DFT results

Au$_{2}$Hf$_{2}$O$_{5}$ [P2$_{1}$/c, No. 14] / DFT-r2SCAN / calculated band gap 0.00 eV
SnSi$_{3}$O$_{8}$ [P-4, No. 81] / DFT-HSE06 / formation energy -2.51 eV/atom
Ca$_{2}$CoPtN [P4/mmm, No. 123] / PBEsol+DMFT / largest lasting moment of a d shell in the paramagnet 1.496 μB / largest instantaneous moment of a d shell 1.889 μB
YNi$_{2}$P$_{2}$ [P4/nmm, No. 129] / DFT-r2SCAN / mean Bader basin volume (Y) 13.9 Å³ / mean Bader basin volume (Ni) 11.9 Å³ / mean Bader basin volume (P) 16.6 Å³
CuCNS [P6$_{3}$mc, No. 186] / r2SCANh / calculated widest gap near the Fermi level 2.952 eV / calculated gap between filled and empty levels 2.952 eV; vs experimental value: band gap 3.6 eV
4H-silicon carbide, S-P pair ($\mathrm{S_{C}}$–$\mathrm{P_{Si}}$) / DFT-HSE06 / binding energy (positive if they attract) (Fermi level at the valence band's top) -1.39 eV / binding energy (positive if they attract) (Fermi level at mid-gap) -0.98 eV / binding energy (positive if they attract) (Fermi level at the conduction band's bottom) 1.22 eV / binding energy (positive if they attract) (between neutral defects) 1.22 eV
L10 PdPt [P4/mmm, No. 123] / r2SCAN + SOC / spin magnetisation 0.27 T
Au$_{5}$Zn$_{4}$Si [P4/mmm, No. 123] / DFT-PBEsol / elastic constant C33 176.9 GPa / elastic constant C44 42.24 GPa / Poisson's ratio (Hill average) 0.414
SeS (selenium monosulfide) [C2, No. 5] / r2SCAN+rVV10 / elastic constant (C46) -0.1 GPa
δ-Pd$_{2}$Al$_{3}$ / MACE-MPA-0 (machine-learned potential) / volume 16.2 Å³/atom
vertical GeH/antimonene heterostructure of monolayers / HSE06 with r2SCAN's spin-orbit shift / calculated lower sheet's gap 1.466 eV / calculated upper sheet's gap 1.952 eV
Ag$_{3}$NSeO$_{3}$ (0001) surface [R3c, No. 161], outermost layer half a plane of Ag, subsurface Se / DFT-r2SCAN / work function 5.46 eV
CaAgScS$_{3}$ [Cmcm, No. 63] / r2SCAN shifted to the HSE06 gap / calculated onset above band gap 0.23 eV / onset of direct absorption at 10 per μm 3.25 eV / direct absorption at 589 nm 0.00 per μm / efficiency of an ideal solar cell 0.5 μm thick by direct absorption 12.0 %
YPd5Te [P4/mmm] / DFT-r2SCAN / lattice constant a 4.179 Å / density 9.692 g/cm³ / mean distance to the nearest neighbour 2.739 Å
NiInGaF$_{6}$ [P312, No. 149], at 300 K / r2SCAN+U / median free path (heat carriers) 2.6 nm / median speed (heat carriers) 1.8 km/s / median lifetime (heat carriers) 1.4 ps
Pd$_{4}$SnAs [Pnma, No. 62] / DFT-r2SCAN / calculated band gap 0.00 eV
KNaS [P6$_{3}$/mmc, No. 194] / DFT-PBEsol (remark: doubtful) / lowest optical phonon at the zone centre (negative if imaginary) -64.06 cm⁻¹
Sc$_{2}$ZrTiN$_{4}$ [P2/m, No. 10] / DFT-r2SCAN / reflectance (450 nm) 17 % / reflectance (550 nm) 11 % / reflectance (633 nm) 52 % / reflectance (650 nm) 58 %
BaLa2MnSe5 [I4/mcm], at 600 K / r2SCAN+rVV10 / frequency below which heat is carried (50%) 34 cm-1 / frequency below which heat is carried (90%) 121 cm-1
SrLa$_{2}$Rh$_{2}$ [C2/m, No. 12] / DFT-r2SCAN / interband ε2 (0.5 eV) 29 / interband ε2 (0.75 eV) 27 / interband ε2 (1 eV) 26 / interband ε2 (1.25 eV) 23 / interband ε2 (1.5 eV) 18 / interband ε2 (2 eV) 14
FeCu2Al4 [I4/mmm] / rev-vdW-DF2 / density of states within about 0.4 eV of the Fermi level 0.471 states/eV per atom
Cr3Si-type trimolybdenum silicide / DFT-r2SCAN / formation energy -0.33 eV/atom; vs experimental value: formation enthalpy -117 kJ/mol (298 K)
AgGeTe$_{2}$ [Pmn2$_{1}$, No. 31] / r2SCAN+rVV10 / electrons per atom (filled shells, Ag 4d) 9.9 / band centre from the Fermi level (filled shells, Ag 4d) -4.14 eV / electrons per atom (filled shells, Ge 4s) 1.7 / band centre from the Fermi level (filled shells, Ge 4s) -8.15 eV / electrons per atom (filled shells, Ge 4p) 2.4 / electrons per atom (filled shells, Te 5s) 1.8
BaNiC$_{2}$ [Amm2, No. 38] / DFT-r2SCAN / elastic constant (C44) 87.7 GPa / elastic constant (C55) 44.8 GPa / elastic constant (C66) 41.5 GPa